At the r2SCAN+rVV10 level, ZnCu2GeTe4 [#25] shows a net moment of 0.0 μB per atom.
At the a symmetry test for polarity (on r2SCAN+U's structure) level, K2AgFeF6 [Fm-3m] shows an ideal switching field of 0.0 MV/cm.
According to r2SCAN meta-GGA, the (010) surface plane of Cu3AlIn2O6 (copper aluminum indium oxide) [#12] (9.5 Å thick layer) (remark: doubtful: it includes the strain energy of another functional's geometry) has a surface energy of 1.2 J/m².
According to SevenNet-0 (machine-learned potential), bcc elemental rubidium (remark: doubtful: the cell may not be fully relaxed) has a volume of 104 Å³ per atom. In experiments on Rb (Im-3m), the volume is 88.70 Å³/atom (90 K, diffraction).